{"compound": "Sr2Ir2In3", "space_group": "C2/m", "method": "r2SCAN", "R at λ = 450 nm [%]": 45, "R at λ = 550 nm [%]": 43, "R at λ = 633 nm [%]": 50, "R at λ = 650 nm [%]": 52}
{"compound": "Au3Ag4Pt2", "space_group": "P-1, triclinic", "method": "r2SCAN", "real part of the dielectric constant at a wavelength of 633 nm": -8.6, "imaginary dielectric function ε2(633 nm)": 15}
{"compound": "ScZnRbF6", "space_group": "Imma, orthorhombic", "method": "r2SCAN", "ΔEf [eV/atom]": -3.44}
{"compound": "InCaRbCl4", "space_group": "I4mm, tetragonal", "method": "r2SCAN+rVV10", "energy above the convex hull [meV/atom]": 71, "cohesive energy [eV/atom]": 3.67, "ρ_calc [g/cm³]": 2.84}
{"compound": "CaMgAuIn", "space_group": "Amm2", "method": "r2SCAN", "stiffness coefficient c11 [GPa]": 78.8, "stiffness coefficient c12 [GPa]": 56.3, "stiffness coefficient c13 [GPa]": 31.2, "stiffness coefficient c22 [GPa]": 75.4, "stiffness coefficient c23 [GPa]": 48.3, "stiffness coefficient c33 [GPa]": 82.2}
{"compound": "CaNb/amorphous hafnium silicate stack", "method": "r2SCAN with HSE06 band edges", "remark": "a learned potential made the glass; doubtful", "hole Schottky barrier [eV]": 5.135}
{"compound": "VTiCa2O6", "space_group": "P21/c, monoclinic", "method": "r2SCAN+U shifted to the HSE06 gap", "refractive index at 589 nm in a direction 11° from the a axis": 2.47, "b-axis refractive index at 589 nm": 2.53, "principal refractive index at 589 nm (axis inclined 46° to c)": 2.61}
{"compound": "In3AuMg12", "space_group": "P4/mmm, tetragonal", "system": "neutral vacancy on the In sublattice (V_In) (site 2 of 2), 32 atoms per supercell, pure elements as reference", "method": "MACE-MPA-0 (machine-learned potential)", "formation energy [eV]": 1.10}
{"compound": "CrAgF7", "space_group": "Pnma, orthorhombic", "method": "r2SCAN", "energy above the convex hull [meV/atom]": 10, "cohesive energy [eV/atom]": 3.44, "ρ_calc [g/cm³]": 3.71}
{"compound": "NbCsNa2O4", "space_group": "I-42m, tetragonal", "system": "biaxially strained by -2% in the (001) plane", "method": "r2SCAN", "softest optical mode frequency at q = 0 (negative if unstable) [cm-1]": 91.27, "average high-frequency dielectric constant": 2.853, "directionally averaged long-wavelength refractive index": 1.689, "refractive index difference ne − no": 0.011}
{"compound": "HP2-silicon disulfide", "system": "holes in the valence band", "method": "HSE06+SOC", "S (300 K, doping 1e+18 cm⁻³) [μV/K]": 687, "S (300 K, doping 1e+19 cm⁻³) [μV/K]": 489, "S (300 K, doping 1e+20 cm⁻³) [μV/K]": 292, "S (300 K, doping 1e+21 cm⁻³) [μV/K]": 102}
{"compound": "Sr3BrCl5", "space_group": "C2/m, monoclinic", "method": "r2SCAN+rVV10 shifted to the HSE06 gap", "b-axis refractive index at 589 nm": 1.63, "principal refractive index at 589 nm (axis inclined 22° to c)": 1.64, "refractive index at 589 nm in a direction 44° from the a axis": 1.66}
{"compound": "Cu5Al9TiS20", "space_group": "C2/m", "method": "r2SCAN", "ρ_calc [g/cm³]": 3.41, "energy relative to competing phases [meV/atom]": 39, "cohesive energy [eV/atom]": 4.31, "density of states at the Fermi energy [per eV per atom]": 0.49}
{"compound": "YSc5N6", "space_group": "C2/m", "system": "interstitial N", "method": "r2SCAN with HSE06 band edges", "remark": "further charges may be stable", "zero-phonon transition energy for hole capture by the q = 0 defect [eV]": 0.53, "Franck-Condon shift dFC for capture of a hole by a center of charge 0 [eV]": 0.41}
{"compound": "thorium heptaphosphide (ThP7)", "space_group": "P212121, orthorhombic", "method": "r2SCAN", "⟨V_Bader⟩(Th) [Å3]": 20.6, "⟨V_Bader⟩(P) [Å3]": 18.8}
{"compound": "Ag3AsS3", "space_group": "R3c", "system": "holes", "method": "HSE06+SOC", "S (600 K, doping 1e+18 cm⁻³) [μV/K]": 507, "S (600 K, doping 1e+19 cm⁻³) [μV/K]": 311, "S (600 K, doping 1e+20 cm⁻³) [μV/K]": 134}
{"compound": "amorphous Si17.4La17Ti1.8O63.8", "method": "HSE06", "remark": "a learned potential made the glass", "computed band gap (tail states included) [eV]": 5.289}
{"compound": "ordered InAs0.8Sb0.2", "space_group": "I-4m2, tetragonal", "method": "PBEsol", "softest optical mode frequency at q = 0 (negative if unstable) [cm-1]": 34.75, "mean phonon thermal conductivity κph at a temperature of 300 K [W/(m·K)]": 10.13, "κph(300 K) perpendicular to the c axis [W/(m·K)]": 11.39, "κl,avg (300 K, no isotope scattering) [W/(m·K)]": 10.15}
{"compound": "In2Pd", "space_group": "I4/mcm, tetragonal", "method": "BEEF-vdW", "cell volume per atom [Å3/atom]": 21.9}
{"compound": "Nb3MnS6", "space_group": "P6322, hexagonal", "system": "(10-10) face, Nb2S4-terminated, with MnNb2S4 beneath", "method": "r2SCAN", "WF [eV]": 4.46}
{"compound": "Be2Ca3Ge4", "space_group": "C2/m, monoclinic", "method": "r2SCAN", "ΔEf [eV/atom]": -0.55}
{"compound": "ZrMgN2", "space_group": "I41/amd, tetragonal", "system": "Zr on the Mg site (Zr_Mg), at the chemical potential limit most favorable to the defect", "method": "r2SCAN with HSE06 band edges", "remark": "further charges may be stable; Its formation energy is below zero at every Fermi level, so either the crystal takes up this defect in bulk, or a competing phase that would limit it isn't listed", "charge-state +2 formation energy (EF at the VB maximum) [eV]": -3.51, "charge-state +1 formation energy (EF at the VB maximum) [eV]": -1.92, "charge-state 0 formation energy (EF at the VB maximum) [eV]": -0.32}
{"compound": "AgZr4Si4", "space_group": "C2/m, monoclinic", "method": "r2SCAN", "average partial charge on zirconium by Bader partitioning [e]": 1.39, "average partial charge on silver by Bader partitioning [e]": -0.80, "average partial charge on silicon by Bader partitioning [e]": -1.19}
{"compound": "RhBiSrO6", "space_group": "P-31c, trigonal", "method": "HSE06", "electron effective mass m* [m0]": 2.20}
{"compound": "Pd7Hf", "space_group": "Fm-3m, cubic", "system": "at 6 GPa", "method": "r2SCAN", "density of electronic states g(E) within roughly 0.2 eV on either side of the Fermi level [states/eV per atom]": 0.783}
{"compound": "Ge5Si2C", "space_group": "Cmm2", "method": "LDA", "softest optical mode frequency at q = 0 (negative if unstable) [cm-1]": 90.13}
{"compound": "Ba2CaPo3", "space_group": "P-3m1", "method": "r2SCAN+rVV10", "me* (DOS) [m0]": 0.94, "effective conduction band density of states (300 K) [cm⁻³]": 2.3e+19, "energy distance from the lowest conduction band to the next [eV]": 1.20, "effective mass of holes [m0]": 0.55, "mdh* [m0]": 0.55, "valence-band effective DOS at 300 K [cm⁻³]": 1e+19}
{"compound": "InY4S3", "space_group": "I4/mmm, tetragonal", "method": "r2SCAN", "bulk modulus B0 [GPa]": 79}
{"compound": "SrKP", "space_group": "Pnma, orthorhombic", "method": "r2SCAN+SOC", "valence-band spin-splitting energy [meV]": 0.00, "valence-band spin-splitting strength αv [eV Å]": 0.00, "spin splitting ΔCB [meV]": 0.00, "CB spin-splitting coefficient α [eV Å]": 0.00}
{"compound": "C54 TiSi2", "space_group": "Fddd", "method": "PBEsol", "bulk modulus B0 [GPa]": 153, "measured": "bulk modulus 148.9 GPa (single crystal, Hill average of Nakamura's measured elastic constants)"}
{"compound": "InNiCuF6", "space_group": "P-31c, trigonal", "system": "at 300 kelvin", "method": "r2SCAN+U", "median mean free path of heat-carrying phonons [nm]": 3.5, "thermal-conductivity-weighted median phonon group velocity [km s⁻¹]": 1.8, "median τ of heat-carrying phonons [ps]": 1.7}
{"compound": "Cd3AmP3", "space_group": "P63/mmc, hexagonal", "method": "r2SCAN", "computed band gap [eV]": 0.00}